DFT results

[r2SCAN+rVV10] monoclinic Ga2O3(100)/tetragonal SnO2(101) (remark: this method missed its lab check): band offset VBM(film) − VBM(substrate) = 0.04 eV
[r2SCAN] zinc-blende Si0.5Ge0.5, pair made of gallium at the silicon position and gallium at the silicon position (GaSi–GaSi), ordered alloy structure: double acceptor level (-2/-1) above E_v = 0.22 eV
[r2SCAN+rVV10] CaSnI4 (calcium tin iodide) (C2/m, monoclinic): effective mass of electrons in the layer plane = 0.35 m_0, electron effective mass m_n* (density of states) = 0.57 m_0, N_C (300 K) = 1.1e+19 cm⁻³, energy of the next conduction band above the lowest one = 0.59 eV, effective mass (holes) = 0.76 m_0, effective mass of holes within the layers = 0.70 m_0
[r2SCAN] La3Ni2Sn4 intermetallic (C2/m, monoclinic): computed electronic band gap E_g with SOC included = 0.00 eV
[r2SCAN] cotunnite-type calcium hydride: EFG V_zz (Ca) = 1.17 ×10²¹ V/m², asymmetry parameter of the electric field gradient at Ca = 0.93, abs(C_Q) for Ca = 1.16 MHz, Ca NQR frequency ν_NQR (highest line) = 0.225 MHz [experiment: field gradient asymmetry = 0.7 (for Ca, give or take 0.2, by solid-state nuclear magnetic resonance, on a powder), quadrupole coupling = 1.2 MHz (for Ca, give or take 0.1, for ⁴³Ca, by solid-state nuclear magnetic resonance, on a powder)]
[r2SCAN+rVV10 with HSE06 band edges] CsTbZnSe3 (cesium terbium zinc selenide) (Cmcm, orthorhombic), fluorine at the selenium position (FSe), site (0, 0.38, 0.56), multiplicity 8, Wyckoff letter f: photoluminescence linewidth at room temperature for recombination of a valence-band hole with the defect in charge state -1 = 0.50 eV
[vdW-DF-cx] HfTi2Se6 (hafnium titanium selenide) (C2/m, monoclinic): density of states within about 0.2 eV of the Fermi energy = 0.207 states/eV per atom
[r2SCAN+rVV10] I4/mmm WSi2(001) on Fm-3m NdTe(100): W_sep = 2.27 J/m2, d_min (film–substrate) = 3.12 Å, V_CPD = 1.57 eV
[a learned potential] non-crystalline Mg0.52Al0.34Si0.14O1.31: volumetric mass density = 2.834 g cm⁻³, atomic number density ρ_0 = 84.416 atoms/nm³, average cation CN = 4.508
[r2SCAN+rVV10] KTl2OsCl8 (potassium thallium osmium chloride) (P2/m, monoclinic): cell volume per atom = 28.8 Å3/atom
[r2SCAN] Ca2VIr3 (P63/mmc): volume-normalized absorption cross section of a small nanosphere in water (400–700 nm) = 15 μm²/μm³, volume-normalized absorption cross section of a small nanosphere in water (700–1350 nm) = 3.9 μm²/μm³
[ensemble Monte Carlo (on r2SCAN's valleys corrected by HSE06)] YGaN2 (yttrium gallium nitride) (Pna21, orthorhombic), bands: hse06, direction: fastest, kelvin: 300, field: 100, length: 50: peak drift velocity v_p of electrons = 1.68 10⁷ cm/s, E-field to attain 90% of max. electron velocity = 130 kV/cm, threshold field E_th for peak electron velocity = 210 kV/cm, relative decrease in electron velocity between the peak-velocity field and twice that field = 31 %, electron drift velocity at 100 kV/cm = 1.39 10⁷ cm/s, mean electron energy ⟨E⟩ (F = 100 kV/cm) = 0.070 eV
[r2SCAN] NiPt3 intermetallic (P4/mmm, tetragonal): elastic tensor component C11 = 425 GPa, elastic tensor component C12 = 148 GPa, elastic tensor component C13 = 204 GPa, elastic tensor component C33 = 325 GPa, elastic tensor component C44 = 105 GPa, elastic tensor component C66 = 74.8 GPa
[r2SCAN+rVV10] Ag3TeS4 (I-42m, tetragonal): occupied S 3p band center relative to the Fermi level = -3.47 eV
[r2SCAN] BaMg3Pt2 intermetallic (C2/m, monoclinic): product of resistivity and electron mean free path along the least favourable axis = 33.3 ×10⁻¹⁶ Ω m²
[HSE06] non-crystalline Hf–Si–N–O (18.2 at.% Hf, 18.2 at.% Si, 18.2 at.% N and 45.5 at.% O), titanium at the hafnium position (TiHf), arithmetic mean over sites (remark: this method failed its lab check in oxides; a learned potential made the glass): effective Hubbard U in charge state -1 = 1.38 eV